First-principles data

compound; symmetry; case; functional; calculated band gap Eg [eV]; measured
LaSF; P63/mmc; -; HSE; 3.9; LaSF (P4/nmm): optical gap = 2.8 eV (at an unstated temperature)
Ga4Ni6Sr; P-6m2; -; r²SCAN; 0.0; -
AlZn2PdSc4; R-3m; -; r²SCAN; 0.0; -
NbW3Al4; Pm; on the lattice of Ti3NbAl4; HSE12+SOC; 0.0; -
Ta2W7; P-3m1; on the lattice of V2W7; r²SCAN; 0.0; -
Pd4S; P-421c; under uniaxial strain of +3.6% in the [100] direction; r²SCAN; 0.0; -
CrAs2; Pa-3; -; HSE; 0.0; -
2H-SnS2; P-3m1; -1% uniaxial strain along [1-100]; LDA; 1.2; unstrained SnS2 (P-3m1): band gap = 2.31 eV